First-principles data

According to r2SCAN+U+rVV10, CsTiI<sub>3</sub> [C2/c] has a magnetization M of 0.00 μ_B/atom.
At the HSE level, MgGeSe<sub>3</sub> [P2<sub>1</sub>/m] shows a calculated smallest direct band-gap energy E<sub>g</sub>,dir of 1.38 eV and a bandgap calculated with spin–orbit coupling (SOC) of 1.37 eV.
According to r2SCAN+U, La<sub>2</sub>CoHfO<sub>6</sub> [P2<sub>1</sub>/c] has a F<sub>vib</sub>(50 K) of 54 meV per atom, a F<sub>vib</sub>(100 K) of 52 meV per atom, a F<sub>vib</sub>(200 K) of 40 meV per atom, a F<sub>vib</sub>(298 K) of 20 meV per atom, a F<sub>vib</sub>(600 K) of -80 meV per atom and a F<sub>vib</sub>(1000 K) of -270 meV per atom.
According to r²SCAN, HfCoRhCu [Pmmm] has an unscreened plasma frequency of 3.79 eV, a root mean square (RMS) electron velocity on the Fermi surface of 4.46 ×10⁵ m/s, a product of electrical resistivity ρ and carrier mean free path λ of 16.7 ×10⁻¹⁶ Ω m², a lowest plasma frequency ω<sub>p</sub> of 2.88 eV, a highest plasma frequency ω<sub>p</sub> in any direction of 4.36 eV and a ρ<sub>0λ</sub> along the best axis of 12.3 ×10⁻¹⁶ Ω m².
According to r²SCAN, Sc4CO [Imma] has an electric field gradient V<sub>zz</sub> at C of -0.57 ×10²¹ V/m², a carbon electric field gradient (EFG) asymmetry parameter of 0.38, an electric field gradient V<sub>zz</sub> at O of -1.03 ×10²¹ V/m², an oxygen electric field gradient (EFG) asymmetry parameter of 0.71, an unsigned quadrupole coupling constant (QCC) of O of 0.640 MHz and a highest ν<sub>NQR</sub>(O) of 0.178 MHz.
According to r²SCAN, ScRh<sub>7</sub> [Fm-3m] has a volume-normalized absorption cross section of a small nanosphere in water (400–700 nm) of 11 μm²/μm³ and a volume-normalized absorption cross section of a small nanosphere in water (700–1350 nm) of 1.7 μm²/μm³.
According to r²SCAN, Nb<sub>3</sub>CoAl<sub>3</sub>Ge<sub>2</sub> [P-62m] has a volume-normalized absorption cross section of a small nanosphere in water (400–700 nm) of 14 μm²/μm³ and a volume-normalized absorption cross section of a small nanosphere in water (700–1350 nm) of 3.4 μm²/μm³.
According to r²SCAN, Y<sub>2</sub>Pd<sub>3</sub>Ge<sub>4</sub> [Cmce] has a n(Y 4d) per atom summed over filled states of 2.2, an occupied Y 4d band centre relative to E<sub>F</sub> of -2.68 eV, a n(Pd 4d) per atom summed over filled states of 9.2, an occupied Pd 4d band centre relative to E<sub>F</sub> of -3.77 eV, a n(Ge 4s) per atom summed over filled states of 1.4 and an occupied Ge 4s band centre relative to E<sub>F</sub> of -8.88 eV.
At the r2SCAN+rVV10 level, NH4N2SO2F5 [P21/m] shows a mean atomic volume of 9.8 Å3/atom.
At the PBE0 level, the complex formed by a C atom occupying an O lattice site and an Y atom occupying a Hf lattice site (C<sub>O</sub>–Y<sub>Hf</sub>) in m-HfO<sub>2</sub> shows a metastable acceptor ionization energy (0/1-) of 3.81 eV and a metastable (1-/2-) level relative to the valence band maximum of 3.73 eV.
At the r²SCAN level, Ac<sub>4</sub>AsS<sub>3</sub> [I4/mmm] shows a r2SCAN resistivity of a square wire of width 8 nm at room temperature of 35.5 uOhm cm.
According to r²SCAN, Y2Sc3Si4 [P21/c] has a n(Y 4d) per atom summed over filled states of 2.2, an occupied Y 4d band centre relative to E<sub>F</sub> of -2.28 eV, a n(Sc 3d) per atom summed over filled states of 1.9, an occupied Sc 3d band centre relative to E<sub>F</sub> of -1.81 eV, a n(Si 3p) per atom summed over filled states of 3.2 and an occupied Si 3p band centre relative to E<sub>F</sub> of -2.57 eV.
According to r²SCAN, MgZn<sub>3</sub>Ga [P2<sub>1</sub>/m] has a density of states at the Fermi level of 0.22 per eV per atom.
At the HSE level, La on Sr's site in SrGa2O4 [P21/c] (site 4e at 0.46 0.74 0.15) shows a (1+/0) level relative to the valence band maximum of 4.88 eV and a donor ionization energy (1+/0) of 0.05 eV.
According to r2SCAN+rVV10, PbVO<sub>3</sub>Cl [Pnma] (at a temperature of 300 K) has a median v<sub>g</sub> (heat carriers, highest-κ direction) of 3.7 km s⁻¹ and a median relaxation time τ of the heat carriers in the direction of maximum thermal conductivity of 0.81 ps.
According to r²SCAN, YIr4Ge6 [I-42m] has an electric field gradient V<sub>zz</sub> at Y of 12.5 ×10²¹ V/m² and an yttrium electric field gradient (EFG) asymmetry parameter of 0.00.
According to r2SCAN with spin–orbit coupling, holes in Rb<sub>2</sub>Se<sub>2</sub> [P-62m] (remark: The undoped crystal's own electrons and holes change the coefficient by 10 μV/K or more up to 10¹⁹ per cm³ at 900 K, and the second set's often at heavier doping and lower temperature too. Those values hang on the gap, and on giving electrons and holes the same relaxation time. r2SCAN usually makes a gap too narrow. HSE06 gives these bands a gap of 1.74 eV) has a maximum PF/τ at room temperature of 10 ×10¹⁰ W/(m K² s), a maximum PF/τ at 600 K of 22 ×10¹⁰ W/(m K² s) and a maximum PF/τ at 900 K of 27 ×10¹⁰ W/(m K² s).
According to r²SCAN, MnCo<sub>2</sub>Sn [P4/mmm] has a mean atomic volume of 13.3 Å3/atom. In the lab, MnCo2Sn (Fm-3m) shows a volume of 13.57 Å³/atom (diffraction).
At the r²SCAN level, Hf3FeSn [P21/m] shows a density of states at the Fermi level with spin-orbit coupling of 0.72 per eV per atom.
At the r²SCAN level, pyrite-type CdO<sub>2</sub> (at a temperature of 300 K) shows a lattice thermal conductivity of 9.8 W/(m·K), an isotopically pure lattice thermal conductivity of 10 W/(m·K), a lattice contribution to the thermal conductivity with 100 nm grains of 5.9 W/(m·K), a lattice thermal diffusivity α<sub>L</sub> of 3.6 mm²/s, a constant-volume heat capacity of 2.69 MJ/(m³ K) and a heat-capacity-weighted anharmonic linewidth-to-frequency ratio in percent of 1.9.
According to r²SCAN, NaLi<sub>2</sub>TcO<sub>4</sub> [I-42m] has a mean atomic volume of 11.7 Å3/atom.
According to r²SCAN, MgHg<sub>4</sub>Te<sub>5</sub> [I-4m2] has a mass per unit volume of 6.918 g cm⁻³, a mean nearest-neighbour (NN) spacing of 2.831 angstrom, a lattice parameter a of 4.652 angstrom, a c of 32.50 angstrom and an avg. NN distance at the Te site (4 neighbors) of 2.837 angstrom.
According to r²SCAN, BaAg<sub>4</sub>F<sub>12</sub> [Im-3m] has a Re ε<sub>r</sub> at 633 nm wavelength of -4.8 and an ε″(633 nm) of 1.4.
At the GGA-PBEsol level, LiTlMoF<sub>6</sub> [P312] shows a min. optical phonon freq. at Γ (imag. as negative) of 45.04 1/cm.
At the r²SCAN level, Nb<sub>3</sub>WFe<sub>8</sub> [P3m1] shows a (ρλ)_max (worst transport axis) of 23.4 ×10⁻¹⁶ Ω m² and a current spin polarisation P of -8 %.
According to r²SCAN, Ca<sub>4</sub>Au [Fdd2] has an imaginary part of the interband dielectric function at 0.5 eV of 62, an imaginary part of the interband dielectric function at 0.75 eV of 42, an imaginary part of the interband dielectric function at 1 eV of 27, an imaginary part of the interband dielectric function at 1.25 eV of 16, an imaginary part of the interband dielectric function at 1.5 eV of 12 and an imaginary part of the interband dielectric function at 2 eV of 4.7.
According to r²SCAN, Y<sub>2</sub>Sn<sub>3</sub> [P-1] has an unscreened plasma frequency of 2.39 eV, a root mean square (RMS) electron velocity on the Fermi surface of 3.49 ×10⁵ m/s, a product of electrical resistivity ρ and carrier mean free path λ of 32.8 ×10⁻¹⁶ Ω m², a lowest plasma frequency ω<sub>p</sub> of 2.14 eV, a highest plasma frequency ω<sub>p</sub> in any direction of 2.73 eV and a ρ<sub>0λ</sub> along the best axis of 26.6 ×10⁻¹⁶ Ω m².
At the r²SCAN level, CaPtTeO<sub>6</sub> [P312] (at a temperature of 600 K) shows a lattice thermal conductivity of 6.8 W/(m·K), an isotopically pure lattice thermal conductivity of 6.9 W/(m·K), a lattice contribution to the thermal conductivity with 100 nm grains of 5.2 W/(m·K), a lattice thermal diffusivity α<sub>L</sub> of 2.4 mm²/s, a constant-volume heat capacity of 2.90 MJ/(m³ K) and a heat-capacity-weighted anharmonic linewidth-to-frequency ratio in percent of 1.6.
At the HSE level, a (2 1 1)-oriented surface of HfZrO<sub>4</sub> [I4<sub>1</sub>md] (O termination above Hf, O, O and Hf, from the bulk band edges) shows an E<sub>vac</sub> − E<sub>VBM</sub> of 7.78 eV.
According to r²SCAN, chalcopyrite ZnGeP2 [I-42d] (remark: signs depend on the cell's orientation) has an e<sub>14</sub> component of the piezoelectric stress tensor of -0.05 C m⁻² and an e<sub>36</sub> component of the piezoelectric stress tensor of -0.10 C m⁻².
At the r²SCAN level, TaMnSi [Pnma] shows a magnitude of m<sub>s</sub>(Mn) with SOC of 2.25 μB and a total spin magnetization with SOC of 2.08 μB per formula unit.
According to r²SCAN, Ag3F8 [P21/c] has a n(Ag 4d) per atom summed over filled states of 9.0, a barycentre of the filled part of the Ag 4d band referenced to the valence band edge E<sub>v</sub> of -2.97 eV, a n(F 2p) per atom summed over filled states of 5.6 and a barycentre of the filled part of the F 2p band referenced to the valence band edge E<sub>v</sub> of -2.80 eV.